Q: What does DFT (r2SCAN) give for orthorhombic Bi$_2$SiO$_5$ (Cmc2$_1$, No. 36) (uniaxial strain ∥ [100]: -2%) (remark: without LO-TO splitting)?
A: The highest phonon wavenumber at q = 0 (without LO–TO splitting) is 1030 cm^-1.

Q: What does DFT (r2SCAN) give for RbOH·H$_2$O (P2$_1$/c, No. 14)?
A: The formation energy relative to the convex hull is 0.0 meV per atom, the E$_{coh}$ is 3.53 eV per atom and the density is 2.90 g/cc.

Task: estimate the DFT (PBEsol) result for Cd2Zn2S3Te (P3m1).
Answer: elastic constant C$_{44}$ 16.57 GPa, ν (Hill average) 0.348, speed of sound (longitudinal, polycrystalline) 4.098 km s⁻¹, transverse acoustic velocity v$_T$ in polycrystalline form 1.980 km s⁻¹ and Θ$_D$ (elastic) 229.9 K

Task: estimate the r²SCAN+D3(BJ) result for NbSn$_3$S$_8$ (P$\bar{3}$m1, No. 164) (at 0.5 GPa).
Answer: unit-cell parameter a 7.294 Å, lattice constant c 5.780 Å, density 4.399 g/cc, mean NN distance 2.520 Å, distance from sulfur to the closest atom in its first coordination shell 2.488 Å and distance from S to its farthest first-shell neighbor 2.579 Å

Q: What does DFT (PBEsol) give for Cu$_2$PtNi (Pmmm, No. 47) (using the Ru$_2$PtNi cell parameters)?
A: The magnetic moment is 0.02 μB/atom.

Q: What does DFT (r2SCAN) give for wurtzite-derived Mg$_2$SbN$_3$ (Cmc2$_1$, No. 36) (uniaxial strain ∥ [001]: -1.6%)?
A: The volume is 13.4 Å³/atom.

Q: What does r²SCAN + SOC give for holes in CaSn5Te6 (C2/m) (remark: The undoped crystal's own electrons and holes change the coefficient by 10 μV/K or more up to 10¹⁸ per cm³ at 600 K and up to 10¹⁹ at 900 K, and the second set's often at heavier doping and lower temperature too. Those values hang on the gap, and on giving electrons and holes the same relaxation time. r2SCAN usually makes a gap too narrow. HSE06 gives these bands a gap of 0.51 eV)?
A: The Seebeck coefficient S at T = 300 K and doping concentration 1e+18 cm⁻³ is 238 uV/K, the Seebeck coefficient S at T = 300 K and doping concentration 1e+19 cm⁻³ is 156 uV/K, the Seebeck coefficient S at T = 300 K and doping concentration 1e+20 cm⁻³ is 95 uV/K and the Seebeck coefficient S at T = 300 K and doping concentration 1e+21 cm⁻³ is 39 uV/K.

Task: estimate the r²SCAN+rVV10 result for thorium mononitride (100) on top of rhombohedral germanium telluride (11$\bar{2}$0).
Answer: shortest interfacial contact distance 2.09 Å and interface dipole Δ -1.95 eV

Q: What does optPBE-vdW give for Ga substituting for Sn (site 4 of 6) in AuCuInSn3 (P3m1) (1 in 18)?
A: The electronic density of states near the Fermi level (within about 0.4 eV) is 0.394 states/eV per atom.

Q: What does r²SCAN+rVV10 with HSE06 band edges give for the beryllium oxide (11$\bar{2}$0)/tin dioxide (100) heterointerface?
A: The valence band discontinuity ΔE$_v$ (positive if higher in BeO) is 0.35 eV and the conduction band discontinuity ΔE$_c$ (positive if higher in BeO) is 7.09 eV.

Q: What does r²SCAN+rVV10 give for Cs2HgTe (Fm-3m)?
A: The CBM effective mass is 0.34 m₀.

Q: What does DFT (r2SCAN) give for Mg$_2$InGe (P2$_1$/m, No. 11) (remark: metallic, and in good metals electrons carry most of the heat)?
A: The B/G ratio is 2.27, the speed of sound (longitudinal) is 4.21 km s⁻¹, the sound velocity v$_T$ (shear mode) is 2.22 km s⁻¹, the average sound speed v$_{avg}$ is 2.48 km s⁻¹, the Debye temperature (Θ$_D$) is 266 K and the amorphous limit of the lattice thermal conductivity is 0.62 W/(m·K).

Q: What does r²SCAN+rVV10 with HSE06 band edges give for interstitial Ti in Ba3TiS5 (I4/mcm) (in the growth that favours it most) (remark: further charges may be stable)?
A: The formation energy ΔE$_f$ with the Fermi level at the center of the bandgap is 2.29 eV.

Task: estimate the MEAM (force field) result for isoferroplatinum (FePt$_3$) (uniaxial strain ∥ [110]: +3%) (remark: not the ground state).
Answer: volume 14.3 Å³/atom
When unstrained FePt3 (Pm-3m) is measured, the volume is 14.42 Å³/atom (diffraction).

Q: What does DFT (r2SCAN) give for Na$_2$CoS$_2$ (Ibam, No. 72)?
A: The average atomic basin volume of sodium from Bader analysis is 9.8 Å³, the average atomic basin volume of cobalt from Bader analysis is 12.3 Å³ and the average atomic basin volume of sulfur from Bader analysis is 34.6 Å³.

Task: estimate the hybrid DFT (HSE06) result for P on the Zn site in NaZnP (P4/nmm, No. 129) (remark: further charges may be stable).
Answer: (-1/-3) transition level above the valence band 1.48 eV and (-1/-3) transition level below the conduction band 0.29 eV